- As1 Ga2 In1 P2 (space group P1): r2SCAN effective mass of electrons 0.09 m0
- B3 Ni1 W3 (space group Cmcm), (001)-oriented surface, outermost layer half a plane of Ni, subsurface WB: r2SCAN vacuum work function 4.77 eV
- Cl1 Cu1 P4 Se3 (space group P21/c): r2SCAN+rVV10 ΔEf -0.24 eV atom⁻¹
- Al1 Fe5 Pt6 (space group Cmmm): r2SCAN average atomic basin volume of iron from Bader analysis 10.1 Å³, average atomic basin volume of platinum from Bader analysis 18.7 Å³, average atomic basin volume of aluminum from Bader analysis 5.1 Å³
- klockmannite CuSe (space group P63/mmc): r2SCAN+SOC (remark: The undoped crystal's own electrons and holes change the coefficient by 10 μV/K or more up to 10²¹ per cm³ at 300 K, up to 10²¹ at 600 K and up to 10²¹ at 900 K, and the second set's often at heavier doping and lower temperature too. Those values hang on the overlap, and on giving electrons and holes the same relaxation time. r2SCAN can close a real gap) thermoelectric power of the undoped crystal parallel to the a axis at 300 K 8 μV/K, thermoelectric power of the undoped crystal parallel to the a axis at 600 K 16 μV/K, thermoelectric power of the undoped crystal parallel to the a axis at 900 K 24 μV/K, intrinsic Scc(300 K) 11 μV/K, intrinsic Scc(600 K) 22 μV/K, intrinsic Scc(900 K) 37 μV/K
- Br6 Cs2 Ga1 V1 (space group Fm-3m): r2SCAN+U+rVV10 energy above hull (E_hull) 127 meV/atom, mass per unit volume 4.38 g/cc
- LaPtAs (space group P63/mmc), neutral La vacancy, 24-atom cell, from the pure elements: r2SCAN+SOC (remark: doubtful: it includes the strain energy of another functional's geometry) defect formation energy 5.01 eV
- Co1 Ru6 Si7 (space group P4/mmm): r2SCAN volume 12.1 Å3/atom
- Hf1 U2 (space group P6/mmm): LDA N(E) within ~0.2 eV of EF 1.779 states/eV per atom, average Fermi velocity 2.086 10⁵ m/s
- As2 Sn1 (space group Pa-3): r2SCAN+rVV10 bulk modulus K 66 GPa
- Be1 Bi1 Cs1 S3 (space group P21/m): r2SCAN+rVV10 energy above hull (E_hull) 60 meV/atom, E_coh 3.72 eV atom⁻¹, mass per unit volume 4.42 g/cc, ΔHf (incl. SOC) -0.920 eV atom⁻¹
- Fe2 Sn1 U2 (space group P4/mbm): LDA N(E) within ~0.2 eV of EF 0.906 states/eV per atom
- Cu3 V1 (space group Fm-3m): HSE06 lowest q = 0 optical phonon frequency ν_opt (minus sign if imaginary) 177.1 1/cm
- Hf1 In1 Zr2 (space group P4/mmm): r2SCAN reflectance at 450 nm 48 %, reflectance at 550 nm 52 %, reflectance at 633 nm 55 %, reflectance at 650 nm 55 %
- Co4 Pd1 Pt3 (space group P4/mmm), iron incorporated on the platinum sublattice (Fe(Pt)) (site 2 of 2), dopant: Fe, 8.33%: PBEsol N(E) within ~0.4 eV of EF 1.146 states/eV per atom, electron spin polarization in an energy window around EF -57.54 %, total spin magnetic moment of the cell 37.92 μ_B, max. atomic spin moment ms 2.777 μ_B
- melt-quenched amorphous B22C10N6Si62 (ρ = 2.080 g/cm³): r2SCAN+rVV10 (remark: a learned potential made the glass; this method failed its lab check; its conductivities tend to be low) κAF(600 K) 0.742 W/m-K
- Au3 C3 Ta4 V2 (space group C2/c): r2SCAN plasma energy ħω_p 4.21 eV, root-mean-square Fermi velocity 4.05 ×10⁵ m/s, product of electrical resistivity ρ and carrier mean free path λ 12.0 ×10⁻¹⁶ Ω m², lowest free-carrier plasma energy 3.25 eV, maximum Drude plasma frequency 4.64 eV, resistivity scaling figure of merit ρλ for the best axis 10.0 ×10⁻¹⁶ Ω m²
- Cd3 Na2 O14 P4 (space group P-1): r2SCAN static dielectric constant ε0 7.8
- Al3 Ca4 Sn1 (space group Pmm2): r2SCAN volume-normalised absorption cross-section of a small spherical particle in water over 400–700 nm 22 μm²/μm³, volume-normalised absorption cross-section of a small spherical particle in water over 700–1350 nm 7.0 μm²/μm³
- Zr3W2 (space group I4/mmm), +1.6% uniaxial strain along [001]: PBEsol volume 19.2 Å3/atom
- MgMnInCl5 (space group C2/c): r2SCAN+U+rVV10 theoretical smallest direct band-gap energy Eg,dir 3.67 eV
- Cd4Ta3SbO14 (space group R-3m): HSE06 theoretical smallest direct band-gap energy Eg,dir 4.03 eV, theoretical fundamental gap including spin–orbit effects 3.61 eV, mass per unit volume 7.97 g/cc, energy relative to competing phases -4 meV/atom
- ordered NbCoSi0.5Ge0.5 (space group Pmc21), 4/4 SL: PBEsol theoretical bandgap 0.00 eV
- Al3 Ga2 Zr1 (space group C2/c): r2SCAN volume-normalised absorption cross-section of a small spherical particle in water over 400–700 nm 8.3 μm²/μm³, volume-normalised absorption cross-section of a small spherical particle in water over 700–1350 nm 3.3 μm²/μm³
- Al1 Ni4 Sc2 Si3 (space group P-4m2), +1.12% shear, axes [110] and [001]: vdW-DF-C09 N(E) within ~0.2 eV of EF 0.577 states/eV per atom
- VPd3S (space group Cc), double counting: fixed, bands: pbesol, kelvin: 600: PBEsol+DMFT at 600 K with a fixed double counting magnetic-ion contribution to the states at the poorer edge of the DMFT gap (0 if there is no gap or a wide band sets it) 0.00 %
- O1 Si1 Sr3 (space group Pnma), arsenic incorporated on the silicon sublattice (As(Si)), sublattice concentration 1/8: CAM-B3LYP theoretical width of the largest electronic gap close to EF 1.284 eV, max. atomic spin moment ms 0.024 μ_B [measured: undoped O1 Si1 Sr3 (Pnma): band gap = 0.84 eV (powder, diffuse reflectance)]
- Al4 Be1 Mg1 Mn2 Mo3 O16 (space group P3m1), (11-20)-oriented surface: r2SCAN valence band maximum below the vacuum level 4.87 eV
- Ni2In-type SrH2, electrons: r2SCAN+SOC Seebeck coefficient at 600 K and a carrier concentration of 1e+18 cm⁻³ -600 μV/K, Seebeck coefficient at 600 K and a carrier concentration of 1e+19 cm⁻³ -402 μV/K, Seebeck coefficient at 600 K and a carrier concentration of 1e+20 cm⁻³ -212 μV/K, Seebeck coefficient at 600 K and a carrier concentration of 1e+21 cm⁻³ -69 μV/K
- Co1 Mn1 Nb1 Ru1 (space group F-43m): r2SCAN real dielectric function ε1(633 nm) 12, imaginary part of the dielectric function at 633 nm 31
- Fe4 Ir15 V1 (space group P4/mmm): r2SCAN ΔEf -0.18 eV atom⁻¹
- Ba1 Cu2 Ni1 (space group R3m), (11-20)-oriented surface, 4.2 Å slab: r2SCAN vacuum work function 3.32 eV